Simulation summary

Task: estimate the HSE06 result for a Cd atom occupying an Al lattice site (Cd_Al) (4-fold site) in La2CuZn4Al3 [P-4m2, No. 115] (6.67% Cd).
Answer: electronic DOS in a window of about ±0.4 eV centered on the Fermi energy 0.360 states/eV per atom

Q: What does r²SCAN+rVV10 give for Pb2F3 [Pmmn, No. 59]?
A: The atomic volume is 18.6 Å³/atom.

Q: What does r2SCAN give for CaRuB [P4/nmm, No. 129]?
A: The a is 3.988 Å, the unit-cell parameter c is 8.058 Å, the calculated density is 3.938 g/cm^3, the average nearest-neighbor distance is 2.374 Å and the shortest interatomic distance is 2.094 Å.

Q: What does r²SCAN+rVV10 give for Cs2Li2ZrTe4 [C222]?
A: The cesium electric field gradient (Vzz) is -2.67 ×10²¹ V/m², the Cs quadrupolar asymmetry parameter ηQ is 0.71, the magnitude of CQ(Cs) is 0.221 MHz, the highest-frequency Cs NQR line is 0.045 MHz, the zirconium electric field gradient (Vzz) is 0.69 ×10²¹ V/m² and the Zr quadrupolar asymmetry parameter ηQ is 0.15.

Task: estimate the r²SCAN+rVV10 result for NaBeTiTe3 [P2_1/m, No. 11].
Answer: formation energy from the elements -0.75 eV/atom

Q: What does HSE06 give for K6MoP4 [P6_3mc, No. 186]?
A: The calculated band gap Eg is 1.50 eV.

Q: What does r2SCAN give for the (21-1) surface plane of HfZr4O [C2/c, No. 15]?
A: The E_surf is 1.98 J/m².

Task: estimate the r²SCAN+rVV10 result for the (010) surface plane of Ba2SmInSe5 [Cmc2_1, No. 36] (Se termination above InSe) (remark: 4f levels left out).
Answer: occupied surface-state level above the bulk VBM 0.59 eV and isotropic surface stress f (tensile positive) 0.4 N/m

Task: estimate the r2SCAN result for ZnB4O7 [Cmcm].
Answer: strongest IR peak position 876 cm⁻¹, maximum IR mode intensity 1922 km/mol, combined IR intensity of all vibrational modes 11779 km/mol and frequency of the highest polar LO mode 1355 cm⁻¹

Q: What does r2SCAN give for Sc3CoRuGa4 [P-6, No. 174]?
A: The net magnetic moment μ is 0.00 μ_B/atom.

Q: What does r²SCAN+U and HSE06 give for LaMnO4 [P2_1/c, No. 14]?
A: The optical dielectric constant is 4.35, the ionic dielectric constant is 13.4, the refractive index n is 2.09, the optical birefringence is 0.170, the optical reflectivity at photon energies below Eg is 0.124 and the electronic polarizability αe is 10.3 Å³ per formula unit.

Task: estimate the r2SCAN result for wurtzite ZnO [P63mc].
Answer: atomic volume 11.8 Å³/atom
In the lab, ZnO (P63mc) shows a volume of 11.90 Å³/atom (293 K, diffraction).

Task: estimate the r2SCAN result for Nb6CoGa2 [P-62m, No. 189].
Answer: per-atom electron population of the occupied Nb(4d) states 4.2, occupied Nb 4d band center relative to the Fermi level -1.98 eV, per-atom electron population of the occupied Co(3d) states 7.8, occupied Co 3d band center relative to the Fermi level -2.48 eV, per-atom electron population of the occupied Ga(4s) states 1.0 and occupied Ga 4s band center relative to the Fermi level -6.91 eV

Q: What does r2SCAN give for Rh2As [Fm-3m]?
A: The ε2 at 0.5 eV excluding the intraband (Drude) term is 16, the ε2 at 0.75 eV excluding the intraband (Drude) term is 12, the ε2 at 1 eV excluding the intraband (Drude) term is 15, the ε2 at 1.25 eV excluding the intraband (Drude) term is 15, the ε2 at 1.5 eV excluding the intraband (Drude) term is 14 and the ε2 at 2 eV excluding the intraband (Drude) term is 16.

Q: What does r2SCAN give for Ba3Sb2(PO4)4 [C2/c, No. 15]?
A: The conduction-band density-of-states effective mass is 10 m0, the CB effective density of states at 300 K is 8.3e+20 cm^-3, the gap to the next-higher conduction band is 0.00 eV, the valence-band hole effective mass is 4.0 m0, the mh* (DOS) is 3.5 m0 and the effective density of states in the valence band at 300 K is 1.7e+20 cm^-3.

Q: What does r²SCAN+rVV10 give for MnRh2Te4 [Fd-3m, No. 227]?
A: The per-atom electron population of the occupied Mn(3d) states is 5.5, the VBM-referenced center of mass of the occupied Mn 3d partial DOS is -3.21 eV, the per-atom electron population of the occupied Rh(4d) states is 8.3, the VBM-referenced center of mass of the occupied Rh 4d partial DOS is -2.50 eV, the per-atom electron population of the occupied Te(5s) states is 1.8 and the VBM-referenced center of mass of the occupied Te 5s partial DOS is -11.44 eV.

Q: What does r2SCAN give for CrSi3 [Pnma, No. 62]?
A: The atomic volume is 13.0 Å³/atom.

Q: What does r2SCAN give for Ag2CuSiSe4 [I-4, No. 82]?
A: The electronic DOS at the Fermi energy is 0.98 per eV per atom.

Q: What does r2SCAN give for CaCuAu4Al2 [R-3m]?
A: The N(EF) with SOC is 0.35 per eV per atom.

Q: What does PBEsol give for KV2O5 [Pmmn, No. 59]?
A: The calculated density is 3.23 g/cm^3 and the energy above the lowest-energy combination of other phases is -7 meV atom⁻¹.

Q: What does HSE06 give for C10H6Br4Cl2CuN2 [C2/c, No. 15]?
A: The calculated Eg (direct) is 2.95 eV.

Task: estimate the r²SCANh result for BiGa2S4 [P4/nnc, No. 126].
Answer: atomic volume 24.9 Å³/atom

Task: estimate the r2SCAN result for Sr2PtZn3Al4 [P-4m2].
Answer: optical absorption per unit volume of a small spherical particle in water between 400 and 700 nm 21 μm²/μm³ and optical absorption per unit volume of a small spherical particle in water between 700 and 1350 nm 5.7 μm²/μm³

Q: What does r²SCAN+rVV10 give for Cs3Ge2Br4Cl3 [Imm2, No. 44]?
A: The atomic volume is 34.0 Å³/atom.